Computed values

PBEsol run on BiGaNa (C2/m, #12) finished: density of states within about 0.2 eV of the Fermi energy = 0.125 states/eV per atom
r2SCAN+rVV10 run on Ca2MgTe3 (R-3m) finished: density ρ = 4.50 g/cm³, formation energy ΔEcp relative to the most competing phases = 28 meV per atom, cohesive energy per atom = 3.89 eV per atom
LDA run on NiB (Cmcm) finished: atomic volume = 7.7 Å^3/atom; vs experiment: volume 8.02 Å³/atom (diffraction)
PET-MAD-S 1.6 (machine-learned potential) run on Al6Ag (R-3m, #166) (remark: without LO-TO splitting) finished: highest optical phonon frequency at Γ = 336 cm-1
SevenNet-l3i5 (machine-learned potential) run on RhPdYMg (F-43m, #216) finished: lowest optical phonon frequency at Γ (imaginary shown as negative) = 94.79 cm-1
r2SCAN run on InMgCuTe3 (C222_1, #20) finished: atomic volume = 31.5 Å^3/atom
r2SCAN+U run on A-site-ordered perovskite Mn4Cu3CaO12 finished: phonon band centre = 384 cm-1, equivalent Debye temperature for the first phonon frequency moment = 737 K, width of the widest forbidden frequency range between phonon bands = 10 cm-1, zero-point energy = 71.4 meV per atom, specific heat capacity at constant volume cV (T = 298 K) = 0.577 J g⁻¹ K⁻¹
r2SCAN run on PdK2C2 (P-3m1, #164), at 300 kelvin finished: constant-volume heat capacity = 1.46 MJ/(m³ K)
HSE06 run on non-crystalline Y40O60, substitutional tungsten on the yttrium site (W(Y)) (remark: this method missed its lab check; a learned potential made the glass) finished: 1σ site-to-site variation in the vertical trap level above EV, charge state change +3 to +2 = 0.31 eV, 1σ site-to-site variation in the vertical trap level above EV, charge state change +2 to +3 = 0.21 eV, 1σ site-to-site variation in the vertical trap level above EV, charge state change +2 to +1 = 0.26 eV, 1σ site-to-site variation in the vertical trap level above EV, charge state change +1 to +2 = 0.30 eV, 1σ site-to-site variation in the vertical trap level above EV, charge state change 0 to +1 = 0.20 eV, 1σ site-to-site variation in the vertical trap level above EV, charge state change 0 to -1 = 0.30 eV
r2SCAN run on ZnPdSr2N (P2_1/m, #11) finished: absorptive part ε2 of the interband dielectric function averaged from 800 to 2500 nm = 4.8
r2SCAN+rVV10 with HSE06 band edges run on film of CdF2 (111) on LuNbO4 (22-1) finished: valence band offset of the film with respect to the substrate = -2.14 eV, conduction band offset of the film with respect to the substrate = -2.12 eV
r2SCAN run on Zn3CuLuCaAs4 (P3m1, #156), (11-20) facet finished: surface energy γ = 0.83 J/m^2
r2SCAN run on GaIn4Pd (I4_1/amd, #141) finished: Vzz(In) = -6.00 ×10²¹ V/m², EFG asymmetry parameter η at the In site = 0.80, magnitude of CQ(In) = 112 MHz, maximum indium nuclear quadrupole resonance (NQR) frequency = 17.7 MHz, Vzz(Ga) = 0.47 ×10²¹ V/m², EFG asymmetry parameter η at the Ga site = 0.00
r2SCAN run on Fe4GaB4 (Immm) finished: shear modulus G = 129 GPa, modulus of elasticity in tension = 326 GPa
MGGAC run on Au3Pd3Mg2 (Pmm2, #25), superlattice with a 1 + 1 repeat finished: density of states within about 0.4 eV of the Fermi energy = 0.318 states/eV per atom
DD-RSH-CAM run on TaNdNaKO5 (P4/nmm, #129), substitutional fluorine on the oxygen site (F(O)), crystallographic position 8j, x/a = 0.02, y/b = 0.02, z/c = 0.67 (remark: further charges may be stable; 4f levels left out) finished: (+/0) level relative to the valence band maximum = 6.11 eV, (+/0) level's depth below the conduction band minimum = 0.71 eV, (0/-) level relative to the valence band maximum = 6.40 eV, (0/-) level's depth below the conduction band minimum = 0.41 eV
r2SCAN run on Nb15Ru (Pm-3m) finished: Nb–Ru nearest-neighbor distance = 2.80 angstrom, shortest Nb–Nb bond length = 2.83 angstrom
PBEsol run on Al2In3N4Sb (Imm2, #44) finished: lowest optical phonon frequency at Γ (imaginary shown as negative) = 34.95 cm-1
HSE06 run on MnGa (R-3m), Hg substituting for Ga (site 2 of 3), 1 in 13 (remark: doubtful: it includes the strain energy of another functional's geometry) finished: energy of substitution = 0.00 eV
HSE06 run on NbTaAl2O8 (Immm, #71) finished: calculated band-gap energy = 3.25 eV
TM run on Fe4Mn (C2/m, #12), biaxially strained by +3.6% in the (001) plane finished: net magnetization = 1.95 Bohr magnetons per atom
r2SCAN+rVV10 run on Ga3InLi4O8 (P4_332, #212) finished: net magnetization = 0.00 Bohr magnetons per atom
r2SCAN run on BiIn2Sb (P-4m2, #115) finished: atomic volume = 36.9 Å^3/atom
r2SCAN+rVV10 run on TaS4 (C2/c, #15) finished: atomic volume = 22.3 Å^3/atom
r2SCAN run on Ti2MoAu (Fm-3m) finished: bulk modulus = 180 GPa
PBEsol run on luzonite-type AlGa3As4 finished: calculated band-gap energy = 0.74 eV; vs experiment: Ga0.75Al0.25As (alloy, F-43m): band gap 1.81 eV (film, 300 K, direct, reflectivity)
HSE06 run on Ag3SrF6 (P2_1/c, #14) finished: calculated band-gap energy = 1.63 eV
r2SCAN run on Cu13Pd3 (Amm2, #38) finished: average atomic basin volume of palladium from Bader analysis = 15.4 Å^3, average atomic basin volume of copper from Bader analysis = 11.4 Å^3
r2SCAN run on Cu2Y3Si4 (C2/m, #12) finished: ε1 at 633 nm = 3.1, ε2 at 633 nm = 16
r2SCAN run on Ca3Sr8 (C2/m, #12) finished: atomic volume = 52.8 Å^3/atom
r2SCAN run on SnCa2Te3 (Immm, #71), (010) facet, slab thickness = 9.5 Å finished: surface electron affinity = 3.31 eV
r2SCAN run on V2GaC (P63/mmc) finished: elastic constant C11 = 350 GPa, elastic constant C12 = 76.5 GPa, elastic constant C13 = 131 GPa, elastic constant C33 = 327 GPa, elastic constant C44 = 153 GPa